Calculated properties

r2SCAN+U+rVV10 run on triclinic RbCrCl3 (#2) finished: constant-volume heat capacity at 50 K = 51.0 J/(mol K), constant-volume heat capacity at 100 K = 87.0 J/(mol K), constant-volume heat capacity at 200 K = 111.5 J/(mol K), constant-volume heat capacity at 298 K = 118.5 J/(mol K), constant-volume heat capacity at 600 K = 123.0 J/(mol K), constant-volume heat capacity at 1000 K = 124.0 J/(mol K); vs lab value: RbCrCl3 (phase not stated): heat capacity 131.1 J/(mol K) (298 K, adiabatic calorimetry)
r2SCAN run on cubic La2O3 finished: constant-volume heat capacity at 50 K = 21.0 J/(mol K), constant-volume heat capacity at 100 K = 54.5 J/(mol K), constant-volume heat capacity at 200 K = 93.5 J/(mol K), constant-volume heat capacity at 298 K = 108.0 J/(mol K), constant-volume heat capacity at 600 K = 120.0 J/(mol K), constant-volume heat capacity at 1000 K = 123.0 J/(mol K); vs lab value: La2O3 (P-3m1): heat capacity 108.8 J/(mol K) (298.15 K, evaluated compilation)
r2SCAN+rVV10 run on tetragonal BaGeP2 (#122) finished: constant-volume heat capacity at 50 K = 32.4 J/(mol K), constant-volume heat capacity at 100 K = 58.8 J/(mol K), constant-volume heat capacity at 200 K = 83.2 J/(mol K), constant-volume heat capacity at 298 K = 91.2 J/(mol K), constant-volume heat capacity at 600 K = 97.6 J/(mol K), constant-volume heat capacity at 1000 K = 98.8 J/(mol K)
r2SCAN run on CrB-type TaB finished: constant-volume heat capacity at 50 K = 4.8 J/(mol K), constant-volume heat capacity at 100 K = 15.8 J/(mol K), constant-volume heat capacity at 200 K = 28.8 J/(mol K), constant-volume heat capacity at 298 K = 37.0 J/(mol K), constant-volume heat capacity at 600 K = 45.8 J/(mol K), constant-volume heat capacity at 1000 K = 48.4 J/(mol K); vs lab value: heat capacity 47.34 J/(mol K) (CrB type)
r2SCAN run on monoclinic AgCu4(AsO4)3 (#15) finished: constant-volume heat capacity at 50 K = 80 J/(mol K), constant-volume heat capacity at 100 K = 180 J/(mol K), constant-volume heat capacity at 200 K = 306 J/(mol K), constant-volume heat capacity at 298 K = 376 J/(mol K), constant-volume heat capacity at 600 K = 458 J/(mol K), constant-volume heat capacity at 1000 K = 482 J/(mol K)
r2SCAN+rVV10 run on orthorhombic Ba2SrCaSb2O (#71) finished: constant-volume heat capacity at 50 K = 79.1 J/(mol K), constant-volume heat capacity at 100 K = 130.9 J/(mol K), constant-volume heat capacity at 200 K = 159.6 J/(mol K), constant-volume heat capacity at 298 K = 167.3 J/(mol K), constant-volume heat capacity at 600 K = 172.9 J/(mol K), constant-volume heat capacity at 1000 K = 173.6 J/(mol K)
r2SCAN run on tetragonal Li6WN4 (#137) finished: constant-volume heat capacity at 50 K = 12 J/(mol K), constant-volume heat capacity at 100 K = 47 J/(mol K), constant-volume heat capacity at 200 K = 135 J/(mol K), constant-volume heat capacity at 298 K = 189 J/(mol K), constant-volume heat capacity at 600 K = 248 J/(mol K), constant-volume heat capacity at 1000 K = 264 J/(mol K)
r2SCAN run on CdZn7Se8 (F-43m) finished: constant-volume heat capacity at 50 K = 138 J/(mol K), constant-volume heat capacity at 100 K = 270 J/(mol K), constant-volume heat capacity at 200 K = 358 J/(mol K), constant-volume heat capacity at 298 K = 379 J/(mol K), constant-volume heat capacity at 600 K = 394 J/(mol K), constant-volume heat capacity at 1000 K = 397 J/(mol K)
r2SCAN run on CaCu2F9 (P321) finished: constant-volume heat capacity at 50 K = 50 J/(mol K), constant-volume heat capacity at 100 K = 124 J/(mol K), constant-volume heat capacity at 200 K = 215 J/(mol K), constant-volume heat capacity at 298 K = 253 J/(mol K), constant-volume heat capacity at 600 K = 286 J/(mol K), constant-volume heat capacity at 1000 K = 294 J/(mol K)
r2SCAN run on bixbyite Dy2O3 finished: constant-volume heat capacity at 50 K = 18.5 J/(mol K), constant-volume heat capacity at 100 K = 45.0 J/(mol K), constant-volume heat capacity at 200 K = 83.5 J/(mol K), constant-volume heat capacity at 298 K = 101.5 J/(mol K), constant-volume heat capacity at 600 K = 118.0 J/(mol K), constant-volume heat capacity at 1000 K = 122.0 J/(mol K); vs lab value: heat capacity 116.3 J/(mol K) (298 K)
r2SCAN+rVV10 run on AgZn2GaTe4 (I-42m) finished: constant-volume heat capacity at 50 K = 88.8 J/(mol K), constant-volume heat capacity at 100 K = 150.4 J/(mol K), constant-volume heat capacity at 200 K = 184.8 J/(mol K), constant-volume heat capacity at 298 K = 192.8 J/(mol K), constant-volume heat capacity at 600 K = 197.6 J/(mol K), constant-volume heat capacity at 1000 K = 199.2 J/(mol K)
r2SCAN+U run on CrTiWO6 (P42nm) finished: constant-volume heat capacity at 50 K = 15.3 J/(mol K), constant-volume heat capacity at 100 K = 53.1 J/(mol K), constant-volume heat capacity at 200 K = 123.3 J/(mol K), constant-volume heat capacity at 298 K = 163.8 J/(mol K), constant-volume heat capacity at 600 K = 205.2 J/(mol K), constant-volume heat capacity at 1000 K = 216.9 J/(mol K)